Sr$_{2}$Ru$_{4}$Ge$_{2}$AsP (Amm2), (100) plane strained biaxially by +1% by HSEsol+SOC → density of states within about 0.2 eV of the Fermi level 0.319 states/eV per atom, energy relative to the unstrained cell 2.365 meV/atom, mean in-plane stress, positive in tension 2.058 GPa
zirconium niobium tin antimonide (ZrNbSn$_{2}$Sb$_{2}$) (P4mm) by GGA-PBEsol → density of states within about 0.2 eV of the Fermi level 0.321 states/eV per atom, shear modulus (Hill average) 69.11 GPa, Young's modulus (Hill average) 170.5 GPa, elastic constant C11 177.9 GPa, elastic constant C12 88.14 GPa, elastic constant C13 50.70 GPa
CoPt$_{3}$ intermetallic (C2/m), (001) biaxial strain, ε$_{∥}$ = +3.6%, ε$_{⊥}$ = 0 by GGA-PBEsol → density of states within about 0.2 eV of the Fermi level 1.241 states/eV per atom, mean Fermi velocity 3.145 10⁵ m/s, spin polarisation near the Fermi level -35.98 %, largest spin moment on one atom 2.112 μB, energy relative to the unstrained cell 61.26 meV/atom, mean in-plane stress, positive in tension 17.37 GPa [observed: unstrained CoPt3 (Pm-3m): ordered moment 1.64 μB (for Co, polarized neutron diffraction)]
ZnSbAs (P3m1), same cell size and shape as HgSbAs by MS0 → density of states within about 0.2 eV of the Fermi level 0.378 states/eV per atom
Au$_{8}$In intermetallic (C2/m), (1 0 0) surface, 17.2 Å thick by LDA → density of states within about 0.2 eV of the Fermi level 0.294 states/eV per atom
Mg$_{2}$Ru$_{3}$In intermetallic (Cmmm) by GGA-PBEsol → density of states within about 0.2 eV of the Fermi level 1.367 states/eV per atom
D1a MoNi$_{4}$ by OFR2 → density of states within about 0.2 eV of the Fermi level 1.033 states/eV per atom
zirconium titanium palladium silicide (ZrTi$_{2}$PdSi$_{4}$) (Pm), (010) plane strained biaxially by +2.4% by LAK → density of states within about 0.2 eV of the Fermi level 0.415 states/eV per atom
MnTlSn intermetallic (I4mm) by HSE (remark: doubtful: it relaxed to a cell whose proportions differ from the given one's by over 8%) → density of states within about 0.2 eV of the Fermi level 0.478 states/eV per atom, spin polarisation near the Fermi level -11.40 %, elastic constant C11 62.03 GPa, elastic constant C12 27.25 GPa, elastic constant C13 33.24 GPa, elastic constant C33 36.34 GPa
tin selenide (SnSe) (P6$_{3}$mc), same cell size and shape as GeSe by LDA → density of states within about 0.2 eV of the Fermi level 0.323 states/eV per atom
manganese gallium oxide (MnGaO$_{3}$) (P6$_{3}$/mmc), same cell size and shape as NiGaO$_{3}$ by PBEsol+SOC → density of states within about 0.2 eV of the Fermi level 0.269 states/eV per atom, largest spin moment on one atom 3.726 μB, largest orbital moment on one atom, in size 0.015 μB
NiAu$_{2}$In intermetallic (P4/mmm) by r2SCAN+rVV10 → density of states within about 0.2 eV of the Fermi level 0.527 states/eV per atom, mean Fermi velocity 5.627 10⁵ m/s
strontium ruthenium germanide (SrRuGe$_{3}$) (I4mm) by AM05 → density of states within about 0.2 eV of the Fermi level 0.555 states/eV per atom
Au3BiS4 (I-42m) by HISS → density of states within about 0.2 eV of the Fermi level 0.256 states/eV per atom
WGe2 (I4/mmm), +2.4% biaxial strain in the (110) plane, other dimensions held by GGA-PBEsol → density of states within about 0.2 eV of the Fermi level 0.327 states/eV per atom, mean Fermi velocity 4.621 10⁵ m/s, energy relative to the unstrained cell 24.63 meV/atom, mean in-plane stress, positive in tension 10.38 GPa
MoV$_{2}$S$_{4}$Se$_{2}$ (P$\bar{3}$m1) by rVV10+SOC → density of states within about 0.2 eV of the Fermi level 0.515 states/eV per atom, largest spin moment on one atom 0.707 μB, largest orbital moment on one atom, in size 0.010 μB
Hf$_{3}$Pd intermetallic (Pm$\bar{3}$n) by GGA-PBEsol → density of states within about 0.2 eV of the Fermi level 1.145 states/eV per atom
MnRhPtGa intermetallic (F$\bar{4}$3m) by WC → density of states within about 0.2 eV of the Fermi level 0.554 states/eV per atom, mean Fermi velocity 4.222 10⁵ m/s, spin polarisation near the Fermi level -16.33 %, largest spin moment on one atom 3.698 μB
Pt$_{2}$AgCu$_{3}$Al$_{2}$ intermetallic (R3m) by LDA → density of states within about 0.2 eV of the Fermi level 0.291 states/eV per atom
Nb$_{6}$WPt intermetallic (I4/mmm), (1 0 0) surface, 6.9 Å thick by HSE → density of states within about 0.2 eV of the Fermi level 0.887 states/eV per atom
gold silver antimonide (Au$_{5}$Ag$_{4}$Sb) (P3m1) by HISS → density of states within about 0.2 eV of the Fermi level 0.207 states/eV per atom
Ag$_{5}$In$_{2}$Sn$_{2}$ intermetallic (P$\bar{1}$) by HISS → density of states within about 0.2 eV of the Fermi level 0.249 states/eV per atom
Fe$_{3}$PbSn$_{2}$ intermetallic (P6/mmm) by rev-vdW-DF2 (remark: not the ground state) → density of states within about 0.2 eV of the Fermi level 0.823 states/eV per atom, spin polarisation near the Fermi level -19.01 %, largest spin moment on one atom 1.969 μB
nickel silicide (Ni$_{2}$Si) (P4/nmm) by LDA (remark: doubtful: the average over energy may be far from the value at the Fermi level itself, and can even change the other way) → density of states within about 0.2 eV of the Fermi level 0.224 states/eV per atom